DFT results

compound & symmetry & theory & calculated smallest direct gap [eV] & calculated electronic band gap E_g with SOC included [eV] & ρ [g cm⁻³] & decomposition energy ΔE_d (compound minus competing phases) [meV/atom] & lab value \\
\hline
manganese orthotellurate & R3̄ & HSE06 & 2.69 & 2.70 & 5.33 & 17 & optical gap 2.6 eV (from a plot for an indirect gap, at room temperature, by diffuse reflectance, on a powder), density 5.19 g/cm³ (Mg3TeO6 type, pycnometry) \\